First-principles data

Pb2NH (R-3m) by vdW-DF2 => energy of formation 0.38 eV per atom
hcp Ni (P63/mmc) by DFT (PBE) => largest atomic moment 0.67 μB, magnetisation 0.68 T, size of the spin polarisation at Fermi level 85 %, lead of parallel spins over the best other order 37.6 meV per magnetic atom [experimental value: Ni (Fm-3m): saturation magnetisation = 0.641 T; Ni (fcc, Fm-3m): ordered moment = 0.6 μB (for Ni, 0 K, neutron diffraction)]
AgTlI2 (I4/mcm) by LAK (remark: doubtful: it includes the strain energy of another functional's geometry) => energy of formation -0.75 eV per atom
NaBaSb (P63/mmc) by r2SCAN+rVV10 => volume 34.5 Å³ per atom
HfZrN2 (P-6m2), +1.5% biaxial strain in the (10-10) plane by DFT (PBEsol) => density of states within about 0.2 eV of the Fermi level 0.275 states/eV per atom, energy relative to the unstrained cell 9.130 meV/atom, mean in-plane stress, positive in tension 8.371 GPa
rock-salt zirconium nitride (Fm-3m) by r2SCAN meta-GGA => volume 12.1 Å³ per atom [experimental value: volume = 11.99 Å³/atom (diffraction)]
Hg6In5 (P4/mmm) by r2SCAN meta-GGA => net moment 0.00 μB per atom
GeSi3O8 (Pmmm), at 15 GPa by DFT (PBEsol) => lattice constant a 2.706 Å, lattice constant b 5.892 Å, lattice constant c 5.915 Å, density 5.016 g/cm³, mean distance to the nearest neighbour 1.762 Å, shortest distance from Ge to its first shell of neighbours 1.817 Å
UHf2ZrN4 (P-6m2) by r2SCAN meta-GGA => energy of formation -1.85 eV per atom
Rb2P3 (Fmmm) by r2SCAN+rVV10, with polar phonons by Feynman's polaron => mass of the electrons' large polaron 0.805 mₑ, mass of the holes' large polaron 1.136 mₑ
Ti2CGe MAX phase (P63/mmc), uniaxial strain ε = +0.75% along [0001] by RPBE (remark: doubtful) => density of states within about 0.2 eV of the Fermi level 0.428 states/eV per atom
Li15Mg2Si3 (R-3m) by DFT (PBE) => density 1.20 g/cm³, energy above competing phases 27 meV/atom, cohesive energy 2.21 eV/atom, states at Fermi level 0.20 per eV per atom